## Zr2N2Te in P-3m1
DFT (r2SCAN) results
volume: 17 Å³/atom

## Ba-Pd-Au-Sn compound BaPdAuSn2 in P4/nmm, No. 129
DFT (r2SCAN) results
volume: 25 Å³/atom

## SrRh2As2 in I4/mmm
DFT (PBEsol) results
volume: 19 Å³/atom

## Ru-Al compound Ru7Al in Fm-3m, No. 225
GFN1-xTB (tight binding) results
volume: 13 Å³/atom

## delafossite cuprous aluminate in R-3m, No. 166
hybrid DFT (HSE06) results
volume: 10 Å³/atom
measured: volume 10.04 Å³/atom (diffraction)

## Hf4Sn2N3 (hafnium tin nitride) in P-3m1, No. 164
DFT (r2SCAN) results
volume: 15 Å³/atom

## Cu-In compound Cu3In in I4/mmm, No. 139
DFT (r2SCAN) results
volume: 14 Å³/atom

## La2Pd4BiAs3 in P-4m2
DFT (r2SCAN) results
volume: 21 Å³/atom

## Ca2Zn in I4/mmm
DFT (r2SCAN) results
volume: 30 Å³/atom

## Sc-Zr compound Sc3Zr2 in C2/m, No. 12
DFT (r2SCAN) results
volume: 24 Å³/atom

## Mg-Pt-In compound Mg6Pt2In in Immm, No. 71
DFT (r2SCAN) results
volume: 20 Å³/atom

## CsTl(HF2)2 in I422
DFT (r2SCAN) results
volume: 17 Å³/atom